Computed values

## ordered Zn<sub>0.25</sub>Hg<sub>0.75</sub>Se (Amm2)
HSE12s results
computed smallest direct gap: 0.410 eV

## Fe<sub>3</sub>PtNi<sub>3</sub> (I4mm)
r2SCAN+rVV10 results
magnetization M: 1.6 μB/atom

## Cd2TeS (P-4m2)
r2SCAN+rVV10 and r2SCAN results
mean energy of the longitudinal polar phonons: 29 meV

## FePt<sub>4</sub>CuGa<sub>2</sub> (P4/mmm)
r2SCAN + SOC results
magnetic anisotropy constant K: 3.52 MJ/m³
magnetic anisotropy ΔE: 2.5 meV per magnetic atom
magnetocrystalline anisotropy field μ₀H_A: 24 T
magnetic hardness parameter κ: 5.81
upper limit of the energy product: 26 kJ/m³
net spin magnetization: 0.36 T

## Ag<sub>5</sub>Au<sub>12</sub>Al<sub>2</sub> (Immm)
r²SCAN results
V/N: 17 Å^3/atom

## MgAs<sub>2</sub> (P2<sub>1</sub>/c)
r2SCAN+rVV10 results
elastic stiffness constant C<sub>46</sub>: 3.1 GPa

## A15 V3Sn (Pm-3n)
HSE12 results
computed band gap: 0.0 eV
experimental value: band gap 0 eV (a metal, no gap)

## Ba<sub>3</sub>In<sub>2</sub>O<sub>6</sub>(001) deposited on cubic ZrO<sub>2</sub>(111)
r2SCAN+rVV10 results
work of separation: 0.93 J/m²
minimum atom–atom distance between film and substrate: 2.14 Å
interface dipole: -2.92 eV

## lanthanum heptatantalate (P-6c2), at 300 K
r²SCAN results
median speed of heat-carrying phonons: 2.9 km s⁻¹

## FrNa2TaSe4 (I-42m)
r2SCAN+rVV10 results
EFG V<sub>zz</sub> (Fr): -5.46 ×10²¹ V/m²
francium electric field gradient (EFG) asymmetry parameter: 0.00
EFG V<sub>zz</sub> (Na): 1.17 ×10²¹ V/m²
sodium electric field gradient (EFG) asymmetry parameter: 0.00
magnitude of e²qQ/h at the Na site: 2.94 MHz
position of the highest-frequency peak in the sodium NQR spectrum: 1.47 MHz

## Cs<sub>2</sub>HgF<sub>4</sub> (I4/mmm)
r²SCAN results
specific isochoric heat capacity c<sub>v</sub> at T = 298 K: 0.306 J/g·K

## NiPt<sub>2</sub>Sn<sub>8</sub> (P-1)
r²SCAN results
DOS at the Fermi level (SOC included): 0.35 per eV per atom

## zinc selenide (P4<sub>2</sub>/mnm)
GGA-PBEsol results
computed band gap: 1.4 eV
experimental value: ZnSe (cubic, F-43m): band gap 2.67 eV (300 K)

## Ba<sub>5</sub>HfN<sub>4</sub>F<sub>2</sub> (Amm2)
r²SCAN results
E<sub>form</sub>: -1.8 eV/atom

## La<sub>3</sub>Ag<sub>3</sub>In (C2/m)
r²SCAN results
DOS at the Fermi level: 1.00 per eV per atom

## PtAlO<sub>2</sub> (R-3m)
r²SCAN results
imaginary dielectric function ε<sub>2</sub> (interband only) at 3 eV: 5.2
imaginary dielectric function ε<sub>2</sub> (interband only) at 5 eV: 1.2